Simulation summary

* CaYAg2 [P4/mmm]: r2SCAN meta-GGA modulus of rigidity (G) 22.0 GPa, Young's modulus E 57.7 GPa, Poisson's coefficient ν 0.31, mass density 5.83 g/cc, bulk modulus 50.6 GPa, A_U 0.15
* Na2PdSe2O8 [P-1, #2], n-type carriers: r2SCAN + spin-orbit coupling (remark: The electrons are so heavy that they may hop rather than move in bands, which the calculation assumes) thermopower at 600 K for a doping level of 1e+18 cm⁻³ -794 μV/K, thermopower at 600 K for a doping level of 1e+19 cm⁻³ -596 μV/K, thermopower at 600 K for a doping level of 1e+20 cm⁻³ -397 μV/K, thermopower at 600 K for a doping level of 1e+21 cm⁻³ -196 μV/K
* AgCNS [C2/c, #15]: HSE06 hybrid DFT computed bandgap energy 3.53 eV [observed: AgCNS (C2/c): band gap 3.4 eV (powder, nanostructure, diffuse reflectance)]
* La2AlSiBr2 [P3m1]: r2SCAN+rVV10 closest Al–Si contact distance 2.45 Å, closest La–Br contact distance 3.08 Å